crystal, space group, functional, remark, V/N [A^3/atom], measured
NbCoMnSi₂, I4̄m2, MACE-MPA-0 (machine-learned potential), not the ground state, 13.0, -
CdZnK₆H₁₀, I4̄2m, DFT (PBEsol), -, 17.5, -
Ca2ZnAl2, C2/m, DFT (r2SCAN), -, 24.1, -
CuBaAs, I4₁md, r2SCAN+rVV10, -, 24.5, -
AlGaInSb₃, Cc, DFT (LDA), -, 29.8, -
Ag5IO6, R-3c, revTPSS, -, 13.4, volume = 13.63 Å³/atom (diffraction)
InIrBa₂O₆, C2/m, MACE-MPA-0 (machine-learned potential), -, 14.5, InIrBa2O6 (P-3m1): volume = 14.56 Å³/atom (diffraction)
Al₄PbBaS₈, P422, DFT (r2SCAN), -, 24.5, -
GaNi₂Ta, Fm3̄m, DFT (PBEsol), -, 12.9, volume = 13.05 Å³/atom (diffraction)
ordered CdTe₀.₇₅Se₀.₂₅, I4̄2m, r2SCAN+rVV10, -, 33.0, -
C₂H₁₄F₄O₅TeZr, P1̄, rVV10, -, 10.0, -
ZrRhPtPd, Pmmm, DFT (LDA), -, 15.2, -